DFT results

Formula; Space group; Case; Functional; Result; measured
NaPdH2; P4/mmm; -; PBEsol, harmonic, at constant volume; constant-volume heat capacity at 298 K (PBEsol, harmonic approximation) 63.6 J/(mol K); -
lithium thulium oxide (LiTmO2); I4_1/amd; -; r2SCAN, harmonic, at constant volume; Cv (r2SCAN, harmonic, T = 298 K) 81.6 J/(mol K); -
Na6Mn5Te8; C2; -; a learned potential, harmonic, at constant volume, on a structure that the potential relaxed and DFT didn't; harmonic phonon heat capacity at 298 K calculated with a machine-learned potential 460 J/(mol K); -
VNi8Ga; P4/m; double counting: fixed, kelvin: 600; PBEsol+DMFT at 600 K with a fixed double counting; "magnetic-ion share of the DMFT DOS at the gap edge where that share is smaller (0 if gapless or if a wide band sets the gap) 0.0 %; electronic heat capacity coefficient by DMFT 33 mJ/(mol K²)"; -
ScHf3B2N3; P3m1; -; PBEsol, quasi-harmonic to first order, at constant pressure; isobaric heat capacity Cp at 300 K (PBEsol) 167.4 J/(mol K); -
antiperovskite Lu3InN; -; -; PET-OMAD-S (machine-learned potential); "min. optical phonon freq. at Γ (imag. as negative) 96.20 1/cm; directionally averaged linear coefficient of thermal expansion (CTE) at 300 K 9.370 10⁻⁶/K; Grüneisen γ(300 K) 1.410; heat capacity at constant pressure (300 K) 116.75 J/(mol K); entropy (298.15 K) 186.70 J/(mol K)"; -
CsLiHf2S5; Cm; -; a learned potential, harmonic, on a structure that the potential relaxed and DFT didn't; "upper-to-lower edge frequency ratio of the lowest phonon band gap (machine-learning potential, 1 if no gap) 1.08; zero-point energy from a machine-learned potential 37.5 meV atom⁻¹; vibrational contribution to the entropy at T = 298 K (ML potential) 293.4 J/(mol K)"; -
BaPd2Cd4; P4_2/mnm; -; PBEsol, quasi-harmonic to first order, at constant pressure, with the electrons' part, if any; isobaric heat capacity Cp at 300 K (PBEsol) 177.1 J/(mol K); -
YB2C2; P4/mbm; -; PET-OMAD-S (machine-learned potential); "min. optical phonon freq. at Γ (imag. as negative) 151.1 1/cm; directionally averaged linear coefficient of thermal expansion (CTE) at 300 K 6.813 10⁻⁶/K; Grüneisen γ(300 K) 1.393; heat capacity at constant pressure (300 K) 72.20 J/(mol K); entropy (298.15 K) 60.50 J/(mol K)"; -
Li3LaSb2; P-3m1; -; r2SCAN, harmonic; "r2SCAN vibrational entropy at 298 K 195.0 J/(mol K); softest cell-doubling zone-boundary phonon in r2SCAN (imaginary frequencies given as negative) 42 1/cm; ω_max(Γ) (r2SCAN, no LO-TO splitting) 368 1/cm; mean vibrational frequency from the r²SCAN functional 193 1/cm; r2SCAN zero-point vibrational energy 36.0 meV atom⁻¹; frequency of the most unstable phonon mode from r2SCAN (negative, or 0 if all modes are stable) 0 1/cm"; -
BaCd4As12; Im-3; -; a learned potential, quasi-harmonic to first order, at constant pressure, on a structure that the potential relaxed and DFT didn't; molar heat capacity Cp at 300 K using a machine-learning force field 415 J/(mol K); -
ordered In0.5Al0.5Sb; R3m; -; PET-OMAD-S (machine-learned potential); "min. optical phonon freq. at Γ (imag. as negative) 44.33 1/cm; directionally averaged linear coefficient of thermal expansion (CTE) at 300 K 1.464 10⁻⁶/K; Grüneisen γ(300 K) 0.167; heat capacity at constant pressure (300 K) 47.10 J/(mol K); entropy (298.15 K) 76.22 J/(mol K)"; -
hexagonal zinc telluride (ZnTe); P6_3mc; at 4.5 GPa; PET-OMAD-S (machine-learned potential); entropy (298.15 K) 79.28 J/(mol K); ZnTe (F-43m) at ambient pressure: standard entropy = 82.12 J/(mol K) (298 K, from fit to measured heat capacities, calorimetry)
RbPb2ClF4; P4/mmm; -; PBEsol, harmonic; "PBEsol first phonon gap edge ratio (upper/lower, 1 if gapless) 1; zero-point vibrational energy calculated with PBEsol 28.9 meV atom⁻¹; vibrational entropy at 298 K (PBEsol) 304.8 J/(mol K)"; -
KCd4As3; P4/mmm; element: K; PBEsol, harmonic; "PBEsol first phonon gap edge ratio (upper/lower, 1 if gapless) 1; zero-point vibrational energy calculated with PBEsol 18.6 meV atom⁻¹; vibrational entropy at 298 K (PBEsol) 376.8 J/(mol K); constant-volume heat capacity at 298 K (PBEsol, harmonic approximation) 195.2 J/(mol K); normalized first moment of the K partial phonon DOS (PBEsol) 71 1/cm; DFT-PBEsol per-axis ⟨u²⟩^(1/2) of K at T = 298 K 0.223 Å"; -
Mg3CuAl3Si2; P-62m; -; PBEsol, quasi-harmonic to first order, at constant pressure; isobaric heat capacity Cp at 300 K (PBEsol) 210.6 J/(mol K); -
parascandolaite (potassium magnesium fluoride) (KMgF3); -; -; PET-OMAD-S (machine-learned potential); "min. optical phonon freq. at Γ (imag. as negative) 139.4 1/cm; directionally averaged linear coefficient of thermal expansion (CTE) at 300 K 18.40 10⁻⁶/K; Grüneisen γ(300 K) 1.411; heat capacity at constant pressure (300 K) 110.75 J/(mol K); entropy (298.15 K) 125.95 J/(mol K)"; Grüneisen parameter = 1.83 (thermodynamic, from αK_T/ρC_V)
Zr5Sb3Se; P6_3/mcm; -; a learned potential, harmonic, at constant volume, on a structure that the potential relaxed and DFT didn't; harmonic phonon heat capacity at 298 K calculated with a machine-learned potential 214.2 J/(mol K); -
ScReSi; P-62m; -; a learned potential, harmonic, on a structure that the potential relaxed and DFT didn't; "upper-to-lower edge frequency ratio of the lowest phonon band gap (machine-learning potential, 1 if no gap) 1.07; zero-point energy from a machine-learned potential 44.1 meV atom⁻¹; vibrational contribution to the entropy at T = 298 K (ML potential) 78.0 J/(mol K)"; -
LaRe4Ge2; Cmmm; element: Ge; r2SCAN, harmonic, at constant volume; Cv (r2SCAN, harmonic, T = 298 K) 165.2 J/(mol K); -
BePd2; I4/mmm; -; PET-OMAD-S (machine-learned potential); "min. optical phonon freq. at Γ (imag. as negative) 102.6 1/cm; directionally averaged linear coefficient of thermal expansion (CTE) at 300 K 11.79 10⁻⁶/K; in-plane (⊥ c) coefficient of linear thermal expansion at 300 K 10.82 10⁻⁶/K; linear thermal expansion coefficient parallel to the c axis at 300 K 13.72 10⁻⁶/K; Grüneisen γ(300 K) 2.150; heat capacity at constant pressure (300 K) 67.65 J/(mol K)"; -
RbWMo2S3; Pm; -; PBEsol, harmonic, at constant volume; constant-volume heat capacity at 298 K (PBEsol, harmonic approximation) 158.9 J/(mol K); -
Ag3Tl7; P6_3mc; -; a learned potential, quasi-harmonic to first order, at constant pressure, on a structure that the potential relaxed and DFT didn't; molar heat capacity Cp at 300 K using a machine-learning force field 258 J/(mol K); -
CaCu2Si2; I4/mmm; -; PET-OMAD-S (machine-learned potential); "min. optical phonon freq. at Γ (imag. as negative) 120.6 1/cm; directionally averaged linear coefficient of thermal expansion (CTE) at 300 K 14.09 10⁻⁶/K; Grüneisen γ(300 K) 1.698; heat capacity at constant pressure (300 K) 115.05 J/(mol K); entropy (298.15 K) 139.75 J/(mol K)"; -
Ni3Sn; P6_3/mmc; double counting: fixed, kelvin: 600; PBEsol+DMFT at 600 K with a fixed double counting, paramagnetic; "DMFT spectral gap in the paramagnetic state 0.0 eV; DMFT mass renormalization 1.5; DMFT electronic specific heat coefficient per formula unit 6.9 mJ/(mol K²); maximum single-axis long-lived local moment of the paramagnetic phase from DMFT 0.1 μ_B; largest equal-time local moment along one axis in DMFT 0.98 μ_B"; Ni3Sn (P63/mmc): band gap = 0 eV (metallic, no gap), Sommerfeld coefficient = 9 mJ/(mol K²) (from the heat capacity, on a polycrystal)
AlSb; F-43m; at 6 GPa; PET-OMAD-S (machine-learned potential); "directionally averaged linear coefficient of thermal expansion (CTE) at 300 K -1.697 10⁻⁶/K; Grüneisen γ(300 K) -0.280; heat capacity at constant pressure (300 K) 44.50 J/(mol K); entropy (298.15 K) 65.38 J/(mol K)"; "AlSb (F-43m) at ambient pressure: Grüneisen parameter = 0.6 (high-temperature value, thermal expansion), heat capacity = 11.07 cal/(mol K) (298 K); AlSb (cubic, F-43m) at ambient pressure: standard entropy = 64.9 J/(mol K) (298 K); AlSb (sphalerite, F-43m) at ambient pressure: linear thermal expansion coefficient = 4.2 10⁻⁶/K (300 K)"
In3BN4; P-43m; -; GGA-PBEsol; "directionally averaged linear coefficient of thermal expansion (CTE) at 300 K 4.486 10⁻⁶/K; Grüneisen γ(300 K) 0.962; heat capacity at constant pressure (300 K) 144.88 J/(mol K); entropy (298.15 K) 147.84 J/(mol K)"; -
BAlSb2; R3m; -; GGA-PBEsol; "min. optical phonon freq. at Γ (imag. as negative) 55.01 1/cm; directionally averaged linear coefficient of thermal expansion (CTE) at 300 K 4.811 10⁻⁶/K; in-plane (⊥ c) coefficient of linear thermal expansion at 300 K 4.355 10⁻⁶/K; linear thermal expansion coefficient parallel to the c axis at 300 K 5.724 10⁻⁶/K; Grüneisen γ(300 K) 0.626; heat capacity at constant pressure (300 K) 86.16 J/(mol K)"; -
PrOs2B2; Fddd; -; PBEsol, quasi-harmonic to first order, at constant pressure; isobaric heat capacity Cp at 300 K (PBEsol) 103.0 J/(mol K); -
ordered In0.75Ga0.25P; P-43m; -; GGA-PBEsol; "directionally averaged linear coefficient of thermal expansion (CTE) at 300 K 4.747 10⁻⁶/K; Grüneisen γ(300 K) 0.646; heat capacity at constant pressure (300 K) 45.02 J/(mol K); entropy (298.15 K) 61.68 J/(mol K)"; -
rock-salt CaS; Fm-3m; -; GGA-PBEsol; "directionally averaged linear coefficient of thermal expansion (CTE) at 300 K 13.41 10⁻⁶/K; Grüneisen γ(300 K) 1.458; heat capacity at constant pressure (300 K) 46.78 J/(mol K); entropy (298.15 K) 55.70 J/(mol K)"; linear thermal expansion coefficient = 14.7 10⁻⁶/K (273 to 1123 K), heat capacity = 47 J/(mol K) (298 K), standard entropy = 13.5 cal/(mol K) (crystalline solid, 298.15 K, low-temperature calorimetry)
calcium perchlorate (Ca(ClO4)2); I-4; -; PBEsol, harmonic, at constant volume; constant-volume heat capacity at 298 K (PBEsol, harmonic approximation) 179 J/(mol K); -